First-principles data

With the study of a defect (r2SCAN+rVV10, along one configuration coordinate), we obtain for Te-site Si in AgMg2InTe4 [I-42m, #121] a full width at half height of the defect luminescence band at 300 K of 0.27 eV and a Huang-Rhys factor of the defect of 12.1.
With r2SCAN+rVV10, we obtain for SrGaAlTe4(100) surface [P4/nbm, #125] (terminated by 2 Te, with SrGaAl beneath) an outward displacement of the outermost Te atoms relative to the slab centre of 0.08 Å.
With DFT-HSE06, we obtain for YbCo2 [Fd-3m, #227] a V/N of 16.8 A^3/atom. As measured, it has a volume of 15.04 Å³/atom (diffraction).
Calculations on Ag on 6H-SiC(000-1) with DFT-r2SCAN yield a specific interfacial energy of 2.11 J/m².